Calculated properties

In$_4$AlN$_4$Sb in Imm2 by HSE06 -> calculated band gap 0.0 eV
C$_{18}$H$_{13}$NO$_4$ in P$\bar{1}$ by r2SCAN+rVV10 -> calculated band gap 2.9 eV
Cs2KZrOBr5 in I4mm by evGW0@PBEsol -> calculated band gap 6.0 eV
Pb4AtBr7 in P3m1 by HSE06 -> calculated band gap 2.7 eV
GaAlN2 in P4/nmm by LDA -> calculated band gap 1.9 eV
Li$_2$Mg$_2$SbP in P4mm by DD-r2SCANH -> calculated band gap 1.7 eV
Ta2CSeTe, sheet by LDA (VWN) -> calculated band gap 0.0 eV
YFeSi in P4/nmm by r2SCAN -> calculated band gap 0.0 eV
Rb$_2$NaVOF$_5$ in I4mm by r2SCAN+U -> calculated band gap 2.3 eV
InAl$_2$N$_3$ in P3m1, +2.25% (10$\bar{1}$0) biaxial strain, out-of-plane dimension fixed by HISS -> calculated band gap 2.6 eV
C$_8$H$_{24}$N$_7$Ta in C2/m by r2SCAN+rVV10 -> calculated band gap 2.2 eV
TaFePtPd in I$\bar{4}$m2, +2% isotropic strain within the (001) plane by LDA -> calculated band gap 0.0 eV
Y$_6$TeSe$_2$S$_3$ in C2/m by r2SCAN -> calculated band gap 0.0 eV
V$_{12}$CrAl$_3$ in Pmmm by r2SCAN -> calculated band gap 0.0 eV
Hf$_4$CN$_3$ in P4/mmm by HSE12s -> calculated band gap 0.0 eV
LiFeSi2O6 in C2/c by HSE06 -> calculated band gap 4.0 eV
Fe$_3$Pd$_3$Pt$_2$ in Cmmm by r2SCAN -> calculated band gap 0.0 eV
Ca$_6$Mg$_2$CN in P4/mmm, pressurized to 0.5 GPa by r2SCAN -> calculated band gap 0.0 eV
AgCuHgGeSe$_4$ in C2 by HSE06 -> calculated band gap 0.4 eV
CaPtP$_2$O$_7$ in Imma by HSE06 -> calculated band gap 2.0 eV
TiMoS4 in R3m, -1.6% uniaxial strain along [1-100] by r2SCAN+SOC -> calculated band gap 0.0 eV
Cr$_3$Si in Fm$\bar{3}$m, at the lattice parameters of Co$_3$Si by PBEsol -> calculated band gap 0.0 eV [experiment: unstrained Cr3Si (A15, Pm-3n): band gap 0 eV (metallic, no gap)]
N in P4$_2$/mnm by LAK -> calculated band gap 7.5 eV [experiment: N2 (Pa-3): optical gap 8.5 eV (film, 6 K, VUV absorption)]
K$_2$YSbTe$_4$ in P2/m by HSE06 -> calculated band gap 1.7 eV
ZrSnO$_4$ in Cmmm by HSE06 -> calculated band gap 3.9 eV
Ag$_6$TeO$_6$ in R$\bar{3}$ by HSE06 -> calculated band gap 1.2 eV
TiSHCl in R3m by rVV10 -> calculated band gap 1.2 eV
LuZnF$_5$ in C2/c by r2SCAN -> calculated band gap 5.6 eV
DyAgSn in P6$_3$mc by HSE06 (remark: 4f levels left out) -> calculated band gap 0.0 eV
Na$_2$SeS in P6$_3$mc, +1.6% isotropic strain within the (10$\bar{1}$0) plane by GLLB-SC -> calculated band gap 2.1 eV
Zr$_5$Ge$_4$ in Pnma by r2SCAN -> calculated band gap 0.0 eV
Ge$_4$H$_8$N$_2$S$_2$ in C2/c by r2SCAN+rVV10 -> calculated band gap 2.6 eV